[r2SCAN+rVV10] Pb3Bi2Te6 [R-3m, rhombohedral]: formation energy per atom = -0.39 eV per atom
[r2SCAN+rVV10, from the Fermi surface] Cs3Tl5 [C2/c, monoclinic]: average plasma frequency = 1.23 eV
[GGA-PBEsol] Fe3C [Pnma], -0.8% biaxial strain in the (001) plane: total magnetic moment per atom = 1.23 μB/atom; vs experimental value: unstrained Fe3C (cementite, Pnma): saturation moment per atom = 1.2 μB (291 K, average per Fe atom at 18 C)
[r²SCAN] IrB2 (iridium diboride) [P63/mmc, hexagonal]: volumetric mass density = 12.47 g/cm³, E_compound − E_competing phases = 110 meV/atom, energy of cohesion = 6.56 eV per atom, total DOS at the Fermi energy = 0.36 per eV per atom
[GGA-PBE] NpOsGa [Imma, orthorhombic]: total magnetic moment per atom = 0.00 μB/atom
[r2SCAN+U] Sr2MnWO6 [R-3]: cell volume per atom = 12.3 A^3/atom; vs experimental value: Sr2MnWO6 (P21/c): volume = 12.92 Å³/atom (diffraction)
[r²SCAN] ScCo6SiP3 [P-6m2]: calculated energy band gap = 0.00 eV
[LDA] Ti2HfCN2 [I4mm, tetragonal]: density of states N(E) averaged over approximately EF ± 0.2 eV = 0.312 states/eV per atom
[GGA-PBEsol] Na (sodium) [Im-3m, cubic], started as I-43d: compression modulus = 8 GPa; vs experimental value: bulk modulus = 6.3 GPa (293 K)
[r²SCAN] La4Lu [Immm, orthorhombic]: total magnetic moment per atom = 0.00 μB/atom
[Stillinger-Weber (force field)] CdZnSeTe [P3m1, trigonal], +0.8% uniaxial strain along [11-20]: strain energy = 0.337 meV/atom, uniaxial stress (+ tensile, − compressive) = 0.491 GPa
[LAK] gamma-magnesium silver antimonide: calculated energy band gap = 0.00 eV; vs experimental value: MgAgSb (I-4c2): band gap = 0.16 eV (estimate from experiment)
[GGA-PBE] titanium dioxide(B) [C2/m, monoclinic], (100) surface plane, 11.6 Å film: E_surf = 1.29 J/m^2; vs experimental value: TiO2 (rutile, P42/mnm): mean surface energy = 2.2 J/m² (surface enthalpy)
[PET-OMAD-S (machine-learned potential)] InAlSb2 [P-4m2, tetragonal] (remark: without LO-TO splitting): highest Γ-point phonon frequency = 303 1/cm
[r²SCAN] NaSbSe2 [Fd-3m, cubic]: calculated energy band gap = 1.24 eV; vs experimental value: NaSbSe2 (Fm-3m): band gap = 1.3 eV (298 K, approximate)
[r²SCAN] YZnSnH [P3m1, trigonal]: hole effective mass in the heaviest direction = 0.24 m_0, hole DOS mass = 0.33 m_0, VB1–VB2 splitting at the VBM = 0.00 eV, minimum VB1–VB2 splitting over states near the VBM = 0.00 eV, electron–hole directional contrast = 10.3, averaged effective mass of the heavier carrier type (electron or hole) = 0.26 m_0
[r²SCAN] T2-MgAl2C2: cell volume per atom = 11.4 A^3/atom; vs experimental value: volume = 11.49 Å³/atom (298 K, diffraction)
[GGA-PBEsol] Sr4NiPd [Pmc21, orthorhombic], wavelength: 633, thickness: 10: minimum principal-axis plasma energy ħω_p,min = 1.77 eV, middle principal plasma frequency normalised by the highest = 0.89, reflectance R at λ = 633 nm = 58 %, localised surface plasmon Q factor (−ε1/ε2) for 633 nm light = 0.57, color coordinate L* = 78, colour coordinate a* = 1
[r²SCAN] BaICl (barium chloroiodide) [P4/nmm, tetragonal]: total magnetic moment per atom = 0.00 μB/atom
[r²SCAN] chalcopyrite CuTlS2: formation energy per atom = -0.33 eV per atom; vs experimental value: formation enthalpy = -98.61 kJ/mol (298 K, EMF with liquid electrolyte)
[an optimally tuned hybrid with spin-orbit coupling] Rb2AuNbS4 [P21/m, monoclinic]: calculated energy band gap = 2.87 eV
[GGA-PBEsol] NaPCO [R3m, rhombohedral]: lowest zone-center optical phonon frequency (negative if imaginary) = 47.24 1/cm, average high-frequency dielectric constant = 2.997, n∞ (orientational average) = 1.731, ne − no = 0.340
[r²SCAN] MnTe (manganese telluride) [Cm, monoclinic]: volumetric mass density = 5.38 g/cm³, energy of cohesion = 3.25 eV per atom; vs experimental value: MnTe (P63/mmc): cohesive energy = 585 kJ/mol, or 3.03 eV per atom (heats of formation); MnTe (α, NiAs type, P63/mmc): density = 6.062 g/cm³ (298 K, X-ray unit cell volume)
[GGA-PBE] La3B12O2 [I4/mmm, tetragonal]: cell volume per atom = 11.2 A^3/atom